First-principles data

Task: estimate the r²SCAN result for VNiRuGa in I-4m2, no. 119.
Answer: magnetic moment 0.00 μB/atom

Q: What does r²SCAN give for ScFe4Sn6 in I-42m, no. 121?
A: The magnetic moment is 0.82 μB/atom.

Q: What does DFT-LDA give for Cr3WSb8 in P422, no. 89?
A: The magnetic moment is 0.62 μB/atom.

Q: What does r²SCAN give for Ta2MoN in P2_1/m, no. 11?
A: The magnetic moment is 0.00 μB/atom.

Q: What does PBE0 give for FePS3 in C2/m, no. 12 (remark: in its own antiferromagnetic order)?
A: The magnetic moment is 0.00 μB/atom.

Q: What does r²SCAN+U give for pyrochlore Yb2V2O7?
A: The magnetic moment is 0.00 μB/atom.
Experimentally, it has a net moment of 0.482 μB/atom (give or take 0.1, at 4.2 K, by bulk magnetic measurements).

Task: estimate the r²SCAN result for HfTa4B6 in Cmmm, no. 65.
Answer: magnetic moment 0.00 μB/atom

Task: estimate the r²SCAN+U result for Li2BaMnV2O8 in P-3, no. 147 (remark: the magnetic order is undecided).
Answer: magnetic moment 0.00 μB/atom

Q: What does r²SCAN give for Ba2IrO4 in I4_1/acd, no. 142?
A: The magnetic moment is 0.14 μB/atom.

Task: estimate the r²SCAN result for Zr32O9N27 in P3m1, no. 156.
Answer: magnetic moment 0.00 μB/atom

Q: What does r²SCAN give for YMn6Si6 in P6/mmm, no. 191?
A: The magnetic moment is 0.00 μB/atom.

Q: What does r²SCAN give for LaSc2Ag2 in P4/mbm, no. 127?
A: The magnetic moment is 0.20 μB/atom.

Task: estimate the BLYP result for fcc Ni.
Answer: magnetic moment 0.63 μB/atom
As measured, it has a saturation moment per atom of 0.6 μB (fcc).

Task: estimate the r²SCAN result for ordered MnCo2Ga0.5Al0.5 in P4/mmm, no. 123.
Answer: magnetic moment 1.07 μB/atom

Q: What does r²SCAN give for Ba2PtTiO6 in Fm-3m, no. 225?
A: The magnetic moment is 0.00 μB/atom.

Task: estimate the r²SCAN result for WMoCr in Amm2, no. 38.
Answer: magnetic moment 0.00 μB/atom

Q: What does rev-vdW-DF2 give for (NO)(SO2)(BF4) in P-1, no. 2?
A: The magnetic moment is 0.00 μB/atom.

Task: estimate the r²SCAN+U result for ordered Ba0.875Sr0.125CrF5 in P1, no. 1 (remark: the magnetic order is undecided).
Answer: magnetic moment 0.00 μB/atom

Q: What does r²SCAN+rVV10 give for Ca2AcUS6 in R3?
A: The magnetic moment is 0.00 μB/atom.

Q: What does vdW-DF2 give for YMn2Co2 in I4/mmm, no. 139 (remark: doubtful)?
A: The magnetic moment is 0.00 μB/atom.

Q: What does r²SCAN give for Cu2Co3PdSe8 in R3m, no. 160?
A: The magnetic moment is 0.00 μB/atom.

Q: What does r²SCAN give for Rh3NiGa2 in Cmmm, no. 65?
A: The magnetic moment is 0.31 μB/atom.

Task: estimate the r²SCAN+rVV10 result for InGa4Te7 in Pmn2_1, no. 31.
Answer: magnetic moment 0.00 μB/atom

Task: estimate the TM result for SrMnCl4 in P2/m, no. 10 (spin-parallel state).
Answer: magnetic moment 0.83 μB/atom